DFT results

HSE12s predicts that NiAg2Mn2O6 in R-3 (remark: not the ground state) has a theoretical band gap of 2.62 eV.
r2SCAN meta-GGA gives Sr₂Ta₂O₇ (strontium pyrotantalate) in Cmcm (applied [100]–[001] shear of +3.38%) a theoretical band gap of 3.44 eV. Measurements on unstrained Sr2Ta2O7 (Cmcm) find a band gap of 4.6 eV.
DFT (PBEsol) gives CaYS₂ (calcium yttrium sulfide) in R-3m a theoretical band gap of 0.00 eV.
G0W0 with spin-orbit coupling gives CaHg₂Sb₂ (calcium mercury antimonide) in I4₁/amd a theoretical band gap of 0.88 eV.
HSE06 hybrid DFT gives Sr₃Ca₃TiS₈ (strontium calcium titanium sulfide) in R-3m a theoretical band gap of 2.56 eV.
HSE06 hybrid DFT gives CsYVBr₆ (cesium yttrium vanadium bromide) in P312 a theoretical band gap of 4.01 eV.
HSE06 hybrid DFT gives CdCu2O3 in Pmmn (on the lattice of SrCu2O3) a theoretical band gap of 0.00 eV.
HSE06 hybrid DFT gives Rb3CrCl7 in P4/mbm a theoretical band gap of 0.79 eV.
HSE06 hybrid DFT predicts that CsRu(SO₄)₂ in R-3 has a theoretical band gap of 2.66 eV.
r2SCAN+rVV10 gives Ni₆Al₅Si (nickel aluminum silicide) in Cmmm a theoretical band gap of 0.00 eV.
HSE06@PBE gives MgZnMo₂O₈ (magnesium zinc molybdenum oxide) in P2 a theoretical band gap of 4.22 eV.
r2SCAN meta-GGA gives NiPtSe2 in Pnnm (on the lattice of NiPdSe2) a theoretical band gap of 0.00 eV.
HSE06 hybrid DFT predicts that Fe₂Si₃ (iron silicide) in P-4c2 has a theoretical band gap of 0.69 eV.
HSE06 hybrid DFT gives P₁₅H in P-1 a theoretical band gap of 2.12 eV.
DFT (PBEsol) gives Zr₂AlSb₃ (zirconium aluminum antimonide) in P-4m2 a theoretical band gap of 0.00 eV.
HSE06 hybrid DFT gives Li₆I₅Br in C2/m a theoretical band gap of 5.14 eV.
r2SCAN meta-GGA predicts that K₂CuNbSe₄ (potassium copper niobium selenide) in Fddd has a theoretical band gap of 1.88 eV.
HSE06 hybrid DFT gives RbK2AgBr4 in Cmcm a theoretical band gap of 4.22 eV.
HSE06 hybrid DFT predicts that Ca2AuGa3 in Cm (-2.4% uniaxial strain along [001]) has a theoretical band gap of 0.00 eV.
HSE06 hybrid DFT gives Li₄UO₅ (lithium uranium oxide) in I4/m (ε_biax = +1.5% in the (001) plane) a theoretical band gap of 4.13 eV.
M06-2X gives Cd₄Zn₂SeS₃Te₂ in C2 a theoretical band gap of 3.75 eV.
r2SCAN0 gives Sc₂SSe₂ in Immm (ε_biax = +1.5% in the (001) plane) a theoretical band gap of 2.33 eV.
HISS gives intermetallic RuRh₂In₂Ga in I4/mmm a theoretical band gap of 0.00 eV.
r2SCAN meta-GGA predicts that the (100) face of NiSb₂O₆ (nickel(II) antimonate) in P4₂/mnm (film thickness 4.7 Å) has a theoretical band gap of 1.25 eV. When NiSb2O6 (tetragonal trirutile, P42/mnm) is measured, the band gap is 3.2 eV (powder, nanostructure, UV-vis absorption).
r2SCAN0 predicts that Ca₃SiO in Imma has a theoretical band gap of 1.24 eV. As measured, it has a band gap of 0.87 eV (powder, diffuse reflectance).
HSE06 hybrid DFT gives NbSeCl3 in P2/c a theoretical band gap of 1.81 eV.
HSE06 hybrid DFT gives CeAcBeN3 in P21/m a theoretical band gap of 1.56 eV.
HSE06 hybrid DFT predicts that Ba₈Bi₃C₆H₆Te₃I₄F₁₅ in P3 has a theoretical band gap of 1.79 eV.
HSE06 hybrid DFT predicts that CuGaIBr₃ in P1 has a theoretical band gap of 3.25 eV.
r2SCAN meta-GGA predicts that CaWO₄ (calcium tungsten oxide) in P2/c has a theoretical band gap of 3.86 eV.
LDA (VWN) predicts that intermetallic TaPd₂In in P4/mmm has a theoretical band gap of 0.00 eV.
r2SCAN+rVV10 gives intermetallic V₂CrCo₆Al₃ in Immm a theoretical band gap of 0.00 eV.